Calculations on In3Al2N2P3 in R3m (+2.4% uniaxial strain along [1-100]) with HSE06 yield an atomic volume of 19.4 Å^3/atom.
Calculations on Ni5ZnSb in P4/mmm with r2SCAN yield an atomic volume of 12.9 Å^3/atom.
Calculations on Pb2ZnNi3O6 in P4/nmm with r2SCAN+U yield an atomic volume of 13.3 Å^3/atom.
With r2SCAN, we obtain for Cs7Rb in Fm-3m an atomic volume of 119.7 Å^3/atom.
Calculations on In2Al2N3As in Cmm2 (at 4.5 GPa) with PBEsol yield an atomic volume of 14.8 Å^3/atom.
With rVV10, we obtain for SnC2N2S2 in P-1 an atomic volume of 19.6 Å^3/atom. Experimentally, it has a volume of 19.85 Å³/atom (diffraction).
Calculations on C10H6Cl2AuI4N2 in P-1 (-1% biaxial strain in the (001) plane) with rVV10 yield an atomic volume of 17.4 Å^3/atom.
With r2SCAN, we obtain for Ti6VRh5 in Cmmm an atomic volume of 14.6 Å^3/atom.